Simulation summary

According to rev-vdW-DF2, ZrV2C [Cmcm] has a ΔEf of -0.36 eV per atom.
At the DFT (r2SCAN) level, the (110) surface of NiIrSi [Pnma] (no spin) shows a specific surface energy of 2.22 J/m^2.
According to DFT (r2SCAN), Sr3TaO5 [P2_1, monoclinic] has a ΔEf of -3.08 eV per atom.
According to hybrid DFT (HSE06), MgCdHg2Te4 [I-42m] has an atomic volume of 34.9 Å^3/atom.
According to r2SCAN + SOC, löllingite (FeAs2) (remark: The undoped crystal's own electrons and holes change the coefficient by 10 μV/K or more up to 10¹⁹ per cm³ at 600 K and up to 10²⁰ at 900 K, and the second set's often at heavier doping and lower temperature too. Those values, of which some even have their sign reversed, hang on the gap, and on giving electrons and holes the same relaxation time. r2SCAN usually makes a gap too narrow. HSE06 gives these bands a gap of 1.29 eV) has an intrinsic electrical conductivity in the a direction divided by the relaxation time at 300 K of 0.00055 ×10¹⁸ per Ω m s, an intrinsic electrical conductivity in the a direction divided by the relaxation time at 600 K of 0.19 ×10¹⁸ per Ω m s, an intrinsic electrical conductivity in the a direction divided by the relaxation time at 900 K of 1.6 ×10¹⁸ per Ω m s, an undoped electrical conductivity over relaxation time along the b axis at 300 K of 0.00023 ×10¹⁸ per Ω m s, an undoped electrical conductivity over relaxation time along the b axis at 600 K of 0.094 ×10¹⁸ per Ω m s and an undoped electrical conductivity over relaxation time along the b axis at 900 K of 0.89 ×10¹⁸ per Ω m s.
According to r2SCAN+SOC, BaPtTe [I4_1md, tetragonal] has a density of states N(E) averaged over approximately EF ± 0.2 eV of 0.040 states/eV per atom.
According to DFT (r2SCAN), Ti2Fe3Al [P4/mmm] has a lightness (L*) of 79, a CIE a* of 0.00, a b* value of -3 and a C* value in CIELAB color space of 3.
At the r2SCAN+rVV10 level, I4_1md NbAs(001)/P4/mmm TaRu(101) shows a minimum interfacial distance of 2.64 angstrom.
According to DFT (r2SCAN), NaBiS2 [R-3m, rhombohedral] has a shear modulus of 28 GPa and a modulus of elasticity of 69 GPa.
At the DFT (r2SCAN) level, Y2OSe2 [Pnma] shows an electron effective mass mn* (density of states) of 0.66 m_0, a 300 K effective density of conduction-band states NC of 1.3e+19 cm^-3, an energy separation to the next conduction band of 0.00 eV, a hole effective mass mp* of 1.2 m_0, a DOS effective mass m*_DOS (holes) of 1.3 m_0 and a VB effective density of states at 300 K of 3.7e+19 cm^-3.
According to r2SCAN with HSE06 band edges, a N substitutional on S in Cu2CdGeSe3S [Cm, monoclinic] (in the growth limit that most favours this defect) has a defect formation energy at mid-gap of 2.59 eV.
According to r2SCANh, Ba3As2P4N8O6 [P-1, triclinic] (+2.4% strain along [001], no Poisson relaxation) has a theoretical minimum direct energy gap of 5.094 eV, a strain energy of 4.976 meV/atom and a uniaxial normal stress (compression negative) of 4.751 GPa.
According to r2SCAN+rVV10, Rb2Li2ZrSe4 [C2/m, monoclinic] has a closest Li–Se contact distance of 2.47 angstrom, a closest Zr–Se contact distance of 2.71 angstrom and a closest Rb–Se contact distance of 3.45 angstrom.
At the DFT (r2SCAN) level, PbPaVO5 [C2/c, monoclinic] shows a net magnetization of 0.18 T.
At the r2SCAN+rVV10 level, Pm-3m ScRh3(110) on Pmc21 AlGaN2(100) [wurtzite (11-20)] (remark: this method failed a lab check: work of separation) shows an ideal work of separation (W_sep) of 2.52 J/m^2.
At the DFT (r2SCAN) level, HfZr2Ni2Pd2Sb4 [Pm, monoclinic] shows a bulk modulus B0 of 114 GPa.
Experiment gives GdB6 (Pm-3m) a Young's modulus of 209 GPa (polycrystal, 96.7% dense), a C11 of 467 GPa (single crystal, 200 K, ultrasonic) and a C12 of 51 GPa (single crystal, 200 K, ultrasonic). At the BEEF-vdW level, GdB6 [Pm-3m, cubic] shows a modulus of elasticity in shear (isotropic) of 97.9 GPa, a polycrystalline elastic modulus E of 246 GPa, an isotropic Poisson's ratio of 0.256, an elastic stiffness constant C11 of 459 GPa, an elastic stiffness constant C12 of 22.5 GPa and an elastic stiffness constant C13 of 22.5 GPa.
At the DFT (r2SCAN) level, GdNiSn [Pnma, orthorhombic] shows a Gd 5d projected DOS at the Fermi level (states/eV per Gd atom) of 0.63, a Gd 4f projected DOS at the Fermi level (states/eV per Gd atom) of 0.039, a Ni 3d projected DOS at the Fermi level (states/eV per Ni atom) of 0.61, a Sn 5s projected DOS at the Fermi level (states/eV per Sn atom) of 0.028 and a Sn 5p projected DOS at the Fermi level (states/eV per Sn atom) of 0.46.
According to r2SCAN+rVV10, amorphous Sn63In29Ga8 oxide (remark: a learned potential made the glass; this method failed its lab check; its conductivities tend to be low) has a vibrational thermal conductivity at 600 K in the Allen–Feldman model of 0.940 W/mK.
At the DFT (r2SCAN) level, Y5ScIr6 [Cmmm] shows a C44 of 61.4 GPa, a C55 of 61.6 GPa and a C66 of 48.3 GPa.
At the DFT (r2SCAN) level, Ti4Co [I4/m] shows a C11 of 180 GPa, a C12 of 96.3 GPa, a C13 of 83.2 GPa, a C33 of 218 GPa, a C44 of 55.1 GPa and a C66 of 61.0 GPa.
According to hybrid DFT (HSE06), Ti3MoCo2 [Fmm2] has a theoretical Eg of 0.00 eV.
At the HSE06 + SOC level, In0.4375Al0.5625As/AlP0.4375Sb0.5625 on AlAs0.5625Sb0.4375(001) shows a VBO (first layer relative to the second layer) of -0.253 eV, a theoretical band gap of the first layer of 1.529 eV and a theoretical band gap of the second layer of 1.369 eV.
According to DFT (r2SCAN), Y6GeSe3S2 [C2/m, monoclinic] has a volume-normalised absorption cross-section of a small spherical particle in water over 400–700 nm of 22 μm²/μm³ and a volume-normalised absorption cross-section of a small spherical particle in water over 700–1350 nm of 21 μm²/μm³.
At the DFT (r2SCAN) level, Ca2H3Br [P-3m1, trigonal] shows a maximum phonon frequency of 1149 cm-1, a highest zone-center longitudinal optical phonon frequency of 1149 cm-1, an arithmetic mean of the phonon frequencies of 510 cm-1, a Debye temperature θD from the average phonon frequency of 978 K, a widest phononic band gap of 225 cm-1 and a phonon zero-point energy EZP of 94.8 meV/atom.
At the r2SCAN+rVV10 level, K2ReCl4F2 [I4/mmm, tetragonal] shows a magnitude of the spin contribution to the rhenium magnetic moment in the presence of SOC of 1.32 Bohr magnetons.
According to r2SCAN+U, RbAg2FeV2O8 [P-3, trigonal] (absolute temperature 300 K) has a median mean free path Λ of thermal energy carriers of 24 nm, a thermal-conductivity-weighted median phonon group velocity of 2.2 km/s and a thermal-conductivity-weighted median phonon lifetime of 11 ps.
According to DFT (r2SCAN), a Ca substitutional on Hf adjacent to a Sn substitutional on Hf in monoclinic HfO2 has a metastable trap level Et − Ev (-1/-2) of 0.45 eV and a metastable trap level Et − Ev (-2/-3) of 4.43 eV.
According to r2SCAN+rVV10, P63/mmc BN(0001) on P63mc CdS(10-10), fit 2 has an ideal work of separation (W_sep) of 0.271 J/m^2, a minimum interfacial distance of 3.25 angstrom and an interface dipole potential of -0.393 eV.
At the r2SCAN+U level, TiTcO4 [C2/m, monoclinic] shows a crystallographic density Dx of 5.43 g/cm3 and a formation energy ΔEcp relative to the most competing phases of 10 meV/atom.
At the DFT (r2SCAN) level, RbYS4 [P4/nbm, tetragonal] shows an ab-plane hole mass of 0.34 m_0.
At the r2SCAN with the gap of HSE06, with independent particles level, OsB4 [P4_2/nmc, tetragonal] shows a maximum refractive index over all polarization directions at a wavelength of 1550 nm of 3.48.